DFT results

crystal	space group	lab value	theory	bulk modulus B_0 [GPa]
Co4Ni	I4/m	-	PET-OMat-S (machine-learned potential)	169
Rh2BaO6	P-31m, #162	-	DFT-HSE06	97
Ti5InSe2S6	C2/m, #12	-	DFT-r2SCAN	63
In4PtY5	P4/mmm, #123	-	DFT-r2SCAN	68
Al4GeAs2Se	I-4, #82	-	DFT-r2SCAN	69
AuBaGe	P2_13, #198	-	DFT-r2SCAN	56
Hf4ScP5	R-3m, #166	-	DFT-r2SCAN	140
TiNbZn2	P4/mmm	-	DFT-r2SCAN	134
GaK3Cs6Sb4	P6_3/mmc, #194	-	r2SCAN+rVV10	16
LaFeSi3	I4mm	-	DFT-r2SCAN	116
CuK5O2Te	P4/mmm, #123	-	PET-MAD-S 1.6 (machine-learned potential)	25
Na2CuMnF8	C2/m	-	r2SCAN+U	46
Ir8Nb	I4/mmm, #139	-	MACE-MPA-0 (machine-learned potential)	378
FeSeS	P2/m, #10	-	DFT-r2SCAN	136
Mg2RhAl2In	C2/m	-	DFT-PBEsol	88
ordered Cd0.4Hg0.6S0.2Te0.8	Cm, #8	-	N12	40
Pd5Fe3	P4/mmm, #123	-	DFT-r2SCAN	178
YSi3N5	P2_12_12_1, #19	-	DFT-r2SCAN	170
C4H7LiO6	P2_1/c, #14	-	r2SCAN+rVV10	21
C6H8O4	P-1, #2	-	r2SCAN+rVV10	16
CdFe4V2O12	Cmce	-	r2SCAN+U	141
layered perovskite Nb2Ca2O7	P2_1, #4	-	DFT-r2SCAN	124
calcium ferrite-type Al2MgO4	-	bulk modulus = 213 GPa (calcium ferrite type, pressure derivative fixed to 4)	DFT-r2SCAN	216
LaSr4Se5	I4/mmm, #139	-	r2SCAN+rVV10	52
RhIrMoCo	Pmmm, #47	-	DFT-HSE06	326
NiRh2AlC	P4/mmm, #123	-	HISS	257
Sr2MgAl3	Cm	-	MACE-MPA-0 (machine-learned potential)	38
GaPdSc	Pnma, #62	-	DFT-PBEsol	118
CuSrPS4	I-4, #82	-	r2SCAN+rVV10	35
AlSb	Pa-3	AlSb (F-43m): bulk modulus = 58.2 GPa	DFT-r2SCAN	55
VPtKO4	C2/m, #12	-	r2SCAN+rVV10	31
Cu6In5AlO12	P-31m	-	r2SCAN+U	145